rhombohedral PtRh [R$\bar{3}$m] | r²SCAN | E$_f$: 0.0 eV atom⁻¹
tetragonal Cs$_3$LaI$_6$ [P4$_2$/m] | r2SCAN+rVV10 | volumetric mass density: 4.49 g/cm³ | formation energy ΔE$_{cp}$ relative to the most competing phases: -17 meV per atom | atomization energy per atom: 3.34 eV atom⁻¹
orthorhombic LiOH·H$_2$O [Amm2] | r²SCAN | volumetric mass density: 1.50 g/cm³ | formation energy ΔE$_{cp}$ relative to the most competing phases: 149 meV per atom | atomization energy per atom: 3.59 eV atom⁻¹; vs observed: LiOH(H2O) (monoclinic, C2/m): density = 1.51 g/cm³
trigonal Zn$_2$SSe [P3m1], biaxially strained by +0.8% in the (0001) plane | GGA-PBEsol | bulk modulus B$_0$: 68 GPa
NiB [Cmcm], -0.8% biaxial strain in the (100) plane | GGA-PBEsol | distance from boron to the furthest atom in its first coordination sphere: 1.775 angstrom | strain perpendicular to the (100) plane: 0.979 %
triclinic PbBi$_6$O$_4$(PO$_4$)$_4$ [P$\bar{1}$] | G0W0 with spin-orbit coupling | computed energy gap: 4.8 eV
tetragonal LiCaSb [P4/nmm] | GGA-PBE | volumetric mass density: 3.71 g/cm³ | formation energy ΔE$_{cp}$ relative to the most competing phases: 20 meV per atom | atomization energy per atom: 3.00 eV atom⁻¹
β-mercuric iodide | vdW-DF3-opt2 | volumetric mass density: 6.52 g/cm³ | formation energy ΔE$_{cp}$ relative to the most competing phases: -48 meV per atom; vs observed: density = 6.094 g/cm³ (β (yellow, orthorhombic))
orthorhombic TiVO$_4$ [Pmmm] | GGA-PBE | E$_f$: -2.7 eV atom⁻¹
gallium antimonide, under uniaxial strain of -2% in the [001] direction | GGA-PBE (remark: doubtful: the gap is so narrow that the bands may be crossed or inverted) | computed minimum vertical band gap: 0.027 eV; vs observed: unstrained GaSb (F-43m): band gap = 0.8 eV (80 K, optical absorption edge)
CdGa2I2Br6 [P-3] | rev-vdW-DF2 | E$_f$: -0.7 eV atom⁻¹
La3V2N6 [I4/mmm] | r²SCAN | volume: 14 Å^3/atom; vs observed: volume = 14.01 Å³/atom (diffraction)
orthorhombic beryllium hydroxide [P2$_1$2$_1$2$_1$], gap: G0W0, wavelength: 157, thickness: 500 | r2SCAN+rVV10 with independent particles and G0W0's gap, where absorption reaches 1 per μm (remark: 0.38 eV above the gap) | absorption onset (α = 1 μm⁻¹): 9.50 eV
rhombohedral Zr$_2$Rh$_3$Si [R$\bar{3}$m] | r²SCAN | volumetric mass density: 9.05 g/cm³ | atomization energy per atom: 6.33 eV atom⁻¹ | Fermi-level density of states: 0.52 per eV per atom
AuAg2In [P-3m1] | AM05 (remark: doubtful) | mean density of states in a window of roughly ±0.2 eV centred on E$_F$: 0.348 states/eV per atom | average band velocity magnitude at E$_F$: 9.090 10⁵ m/s
monoclinic TaBr$_2$F$_2$ [Pc] | r2SCAN+rVV10 | net magnetization: 0.2 μB per atom
B$_2$CTe, 2D slab, two monolayers stacked with a 180° twist, boron above boron | rev-vdW-DF2 | mean density of states in a window of roughly ±0.2 eV centred on E$_F$: 0.225 states/eV per atom | interlayer binding energy of the bilayer: 0.597 J m-2
trigonal palladium thiophosphate [P$\bar{3}$m1] | r2SCAN+rVV10 | relative weight of four-phonon processes in the scattering of heat-conducting phonons at 300 K (r2SCAN Boltzmann transport): 8 % | largest principal value of the lattice thermal conductivity tensor at 300 K from r²SCAN with van der Waals interactions: 3.0 W/(m K)
Ca center in 6-nm-thick Ga$_{19}$In$_{17}$N$_{36}$ | HSE06 multiphonon and radiative capture coefficients in Shockley-Read-Hall statistics | log₁₀ τ$_{SRH}$: -6.00 s
trigonal SrZn$_2$P$_2$ [P$\bar{3}$m1] | GGA-PBEsol | lattice parameter along the a axis: 4.048 angstrom | c: 7.021 angstrom | volumetric mass density: 4.672 g/cm³ | average nearest-neighbor distance: 2.551 angstrom; vs observed: a = 4.1 Å (powder, Guinier X-ray diffraction)
Na2ZnBr4 [Pc] | r2SCAN+rVV10 | computed energy gap: 4.0 eV
breithauptite (nickel antimonide) | GGA-PBE | volume: 18 Å^3/atom; vs observed: volume = 17.28 Å³/atom (diffraction)
CuAgO [Cmme] | RPBE (remark: doubtful: it includes the strain energy of another functional's geometry) | E$_{mix}$ (ref. Cu$_2$O and Ag$_2$O, both Pn$\bar{3}$m): -17.75 meV per atom
zinc-blende GaAs [F-43m], -1.5% biaxial strain in the (111) plane | bond-order (force field) | strain-induced change in total energy: 5.070 meV per atom | mean in-plane stress (negative in compression): -2.421 GPa
orthorhombic LiCa$_2$AsO [Ima2] | HSE | computed minimum direct energy gap: 1.95 eV
hexagonal MgZnO$_2$ [P$\bar{6}$m2], Cl replacing O (next to 3 Mg and 2 Zn), site fraction 1/16 | GGA-PBE | computed largest eigenvalue gap in the neighborhood of the Fermi level: 1.159 eV | computed gap between the highest occupied and lowest unoccupied levels: 0.000 eV; vs observed: MgZnO2 (alloy, P63mc): band gap = 4.5 eV (film)
rhombohedral TlCrS$_2$ [R3m] | r2SCAN+rVV10 | volumetric mass density: 6.54 g/cm³ | formation energy ΔE$_{cp}$ relative to the most competing phases: 1 meV per atom | atomization energy per atom: 3.92 eV atom⁻¹
tetragonal K$_3$TiCl$_2$F$_4$ [P4/mmm] | r2SCAN+U | volumetric mass density: 2.44 g/cm³ | formation energy ΔE$_{cp}$ relative to the most competing phases: 68 meV per atom
Sc(OH)F2 [Pmc21] | r²SCAN | bulk modulus B$_0$: 80 GPa
hexagonal ZrNiSiH [P$\bar{6}$m2] | GGA-PBEsol | E$_f$: -0.8 eV atom⁻¹
monoclinic CaLu$_2$HfO$_6$ [Pc] | r2SCANh | computed minimum direct energy gap: 6.42 eV | computed energy gap including spin-orbit interaction: 6.37 eV | volumetric mass density: 8.58 g/cm³ | formation energy ΔE$_{cp}$ relative to the most competing phases: 47 meV per atom
tetragonal SrMgTiO$_4$ [P4/nmm] | r²SCAN | volumetric mass density: 4.44 g/cm³ | formation energy ΔE$_{cp}$ relative to the most competing phases: 71 meV per atom | atomization energy per atom: 6.04 eV atom⁻¹